Q: What unit cell volume has been measured for CuS (P63/mmc, 12 atoms per cell, diffraction)?
A: 204.2 Å³, or 17.01 Å³ per atom.

Task: give the experimental result for Cd4P2I3 (Pbca, Z = 8, diffraction).
Answer: unit cell volume 2076 Å³, or 28.83 Å³ per atom

Task: give the experimental result for TaN (P63/mmc, Z = 2, diffraction).
Answer: unit cell volume 39.57 Å³, or 9.89 Å³ per atom

Task: give the experimental result for PtSn2 (C1, Fm-3m, 12 atoms per cell).
Answer: unit cell volume 266.2 Å³, or 22.19 Å³ per atom

Task: give the experimental result for Pd3Hf (D0_24, P63/mmc, Z = 4).
Answer: unit cell volume 249.1 Å³, or 15.57 Å³ per atom

Q: What unit cell volume has been measured for C9H18N4O6 (P1, 37 atoms per cell, 293 K, diffraction)?
A: 324.4 Å³, or 8.77 Å³ per atom.

Task: give the experimental result for Zr(BH4)4 (cubic, P-43m, Z = 1).
Answer: unit cell volume 201.2 Å³, or 9.58 Å³ per atom

Q: What unit cell volume has been measured for Li6BeZrF12 (tetragonal, I41/amd, 80 atoms per cell)?
A: 803.7 Å³, or 10.05 Å³ per atom.

Task: give the experimental result for Li12La11Ge16 (Immm, Z = 2, 296 K, diffraction).
Answer: unit cell volume 1678 Å³, or 21.52 Å³ per atom

Task: give the experimental result for AgHgSI (Pmma, 16 atoms per cell).
Answer: unit cell volume 465 Å³, or 29.06 Å³ per atom

Task: give the experimental result for LiZnP (filled zincblende, F-43m, Z = 4).
Answer: unit cell volume 191.1 Å³, or 15.93 Å³ per atom

Task: give the experimental result for Ta2B (CuAl2 type (C16), I4/mcm, Z = 4).
Answer: unit cell volume 162.4 Å³, or 13.53 Å³ per atom